## PbO2 (β, rutile type, P42/mnm, 6 atoms per cell)
Measured results
volume of the conventional unit cell: 83 Å³

## Sr3Sn3Au8 (Pnnm, Z = 2, 273 K, diffraction)
Measured results
volume of the conventional unit cell: 636 Å³

## La3Ni2O7 (bilayer Ruddlesden-Popper (2222), orthorhombic, Cmcm, 48 atoms per cell, single crystal, 300 K, single-crystal XRD)
Measured results
volume of the conventional unit cell: 605 Å³

## Ca5P3O12F (P63/m, 42 atoms per cell, diffraction)
Measured results
volume of the conventional unit cell: 526 Å³

## LiCu2Sn (P63/mmc, 8 atoms per cell, powder X-ray diffraction)
Measured results
volume of the conventional unit cell: 122 Å³

## Cd (HCP, P63/mmc, 2 atoms per cell)
Measured results
volume of the conventional unit cell: 43 Å³

## LuIrSn (Fe2P type, P-62m, 9 atoms per cell)
Measured results
volume of the conventional unit cell: 180 Å³

## PH8CN3O3 (P21, 32 atoms per cell, 293 K, diffraction)
Measured results
volume of the conventional unit cell: 305 Å³

## Eu3SiO (Pnma, Z = 4, single crystal, 100 K, single-crystal XRD)
Measured results
volume of the conventional unit cell: 491 Å³

## Lu2AlSi2 (Immm, Z = 2, diffraction)
Measured results
volume of the conventional unit cell: 191 Å³

## U2N2S (Ce2O2S type, P-3m1, 5 atoms per cell, neutron diffraction)
Measured results
volume of the conventional unit cell: 83 Å³

## CuH12Br4N2O2 (P-421m, 42 atoms per cell, 20 K, diffraction)
Measured results
volume of the conventional unit cell: 511 Å³

## CaMnSn (P4/nmm, 6 atoms per cell, diffraction)
Measured results
volume of the conventional unit cell: 151 Å³

## CeInAu2 (Heusler type, Fm-3m, Z = 4, 298 K, cubic cell doubled relative to CsCl cell)
Measured results
volume of the conventional unit cell: 356 Å³

## N2H16NiC8S2 (C2/c, 116 atoms per cell, 296 K, diffraction)
Measured results
volume of the conventional unit cell: 1020 Å³

## Sr2H3I (P-3m1, 6 atoms per cell)
Measured results
volume of the conventional unit cell: 122 Å³